SrMg2In [Cmcm] by r2SCAN → reflectivity (450 nm) 55 %, reflectivity (550 nm) 58 %, reflectivity (633 nm) 58 %, reflectivity (650 nm) 59 %
Ga2Te5 (digallium pentatelluride) [I4/m, No. 87], point defect N(Te), 8h site at (0.19, 0.33, 0) by HSE06 → charge-state transition level (0/-1) referenced to the VBM 0.01 eV, charge-state transition level (0/-1) under the CBM 1.50 eV
CrF6K2Rb [P21/c, No. 14] by r2SCAN+U → E_hull 26 meV per atom, D_calc 3.20 g/cm^3
Ac(HF)(BF4)2F [P21/m] by r2SCAN → zz component of the Ac electric-field-gradient tensor in its principal axis system 22.9 ×10²¹ V/m², Ac quadrupolar asymmetry parameter η_Q 0.00, zz component of the H electric-field-gradient tensor in its principal axis system 3.17 ×10²¹ V/m², H quadrupolar asymmetry parameter η_Q 0.02, abs(C_Q) for H 0.219 MHz, position of the highest-frequency peak in the hydrogen NQR spectrum 0.166 MHz
orthorhombic lanthanum rhodate by Meep, on r2SCAN with the gap of HSE06 → WGP extinction ratio at 193 nm 39.3 dB, wire-grid transmission for the passed polarisation at 193 nm 26 %
AsP2TeY4 [Cmmm, No. 65] by HSE06 (remark: without LO-TO splitting) → ω_max(Γ) 273 cm^-1
PdSb2 [Pa-3] by r2SCAN → atomic volume 23.1 Å3/atom; vs experiment: volume = 22.45 Å³/atom (diffraction)
LaRuSc [P4/nmm, No. 129] by PET-MAD-S 1.6 (machine-learned potential) (remark: doubtful: it relaxed to a cell whose proportions differ from the given one's by over 8%) → ΔE_f -0.34 eV per atom
LaIrH6 [R-3m], Hf substituting for La, 1 in 4 by vdW-DF (remark: doubtful: the moment doesn't fit the electron count, so bands are partly filled on this k-mesh) → net μ_spin per cell 0.656 μB, maximum spin magnetic moment on a single atom 0.311 μB
CdCoPu2O8 [Cmmm] by r2SCAN+U → atomic volume 13.0 Å3/atom
GeO6Ti2 [C2/c, No. 15] by r2SCAN → calculated band gap E_g 4.33 eV
BiIn2IrO8 [Cmmm, No. 65], biaxially strained by -0.8% in the (001) plane by r2SCAN → net magnetization 0.17 Bohr magnetons per atom
BiCa2F [Cmcm, No. 63], (1 3 1) surface by r2SCAN → surface formation energy 0.58 J m-2
film of monoclinic Y2GeO5(10-1) on cubic InSb(100) by r2SCAN+rVV10 with HSE06 band edges → valence band lineup (Y2GeO5 measured from InSb) -3.93 eV, conduction band lineup (Y2GeO5 measured from InSb) 1.84 eV
FeO8P2Sb [P21/m, No. 11] by r2SCAN+U+rVV10 → hole effective mass along b 0.86 mₑ, m*_h,a 2.4 mₑ
CeN2Na2 [P-3m1, No. 164] by r2SCAN+rVV10 → calculated band gap E_g 1.52 eV
B4Fe5La2 [Fmmm, No. 69] by r2SCAN → fractional change in magnetic moment per fractional change in volume 1.70, bulk modulus B 140 GPa
perovskite calcium zirconium sulfide [Pnma, No. 62], point defect Al(Zr) by r2SCAN with HSE06 band edges → charge-state transition level (+3/-1) referenced to the VBM 0.60 eV, charge-state transition level (+3/-1) under the CBM 1.42 eV
C6H6AgNO3S [P21/c, No. 14] by r2SCAN+rVV10 → Ag 4d PDOS per atom integrated over occupied states 9.9, centre of gravity of the occupied Ag 4d states with respect to the top of the valence band -1.58 eV, C 2p PDOS per atom integrated over occupied states 2.9, centre of gravity of the occupied C 2p states with respect to the top of the valence band -5.11 eV, O 2p PDOS per atom integrated over occupied states 4.9, centre of gravity of the occupied O 2p states with respect to the top of the valence band -4.06 eV
As4Ca3Ga2 [Pnnm, No. 58], (1 0 0) surface, terminated by a half-occupied layer of Ca over Ga, from the bulk band edges by HSE06 → valence band maximum below the vacuum level 3.68 eV
AsSiV6 [Pm-3, No. 200] by r2SCAN → shear modulus G 96.7 GPa, elastic modulus 251 GPa, Poisson's ratio ν 0.30, D_calc 6.56 g/cm^3, bulk modulus B 207 GPa, Ranganathan–Ostoja-Starzewski anisotropy index 0.01
RhPd3Si4 [Pm] by r2SCAN → shear modulus G 76.3 GPa, elastic modulus 200 GPa, Poisson's ratio ν 0.31, D_calc 7.66 g/cm^3, bulk modulus B 174 GPa, Ranganathan–Ostoja-Starzewski anisotropy index 1.1
CaO6PPd [P312, No. 149] by HSE06 (remark: without LO-TO splitting) → ω_max(Γ) 773 cm^-1
Al5Ga3N8 [C222, No. 21] by LDA → CBM effective mass 0.33 mₑ
FeH2C8O8F12 [P-1] by r2SCAN+U+rVV10 → Weiss temperature θ_W 0.64 K
Li2O4ScTi [Imm2, No. 44] by r2SCAN+U → ΔE_f -3.08 eV per atom
Al3HfNi4 [R-3m, No. 166] by r2SCAN → K_0 171 GPa
As2LaO2YZn2 [P4mm, No. 99], point defect V(O) by r2SCAN with HSE06 band edges (remark: further charges may be stable) → charge-state transition level (+2/+1) referenced to the VBM 0.46 eV, charge-state transition level (+2/+1) under the CBM 1.11 eV
Sc4PSeS2 [P2/m] by r2SCAN → single-crystal elastic constant C46 23.8 GPa
AlNb2Ti [R-3m, No. 166] by r2SCAN → atomic volume 17.1 Å3/atom
Co8HfMnTi2 [R3m, No. 160] by r2SCAN+DMFT at 600 K with a fixed double counting → magnetic-ion character at the poorer band edge in DMFT, set to 0 if gapless or if a wide band determines the gap 0.00 %
Se6SnTa3 [P63/mcm, No. 193] by r2SCAN → mean atoms-in-molecules (AIM) basin volume for Sn 25.9 Å³, mean atoms-in-molecules (AIM) basin volume for Ta 14.5 Å³, mean atoms-in-molecules (AIM) basin volume for Se 28.0 Å³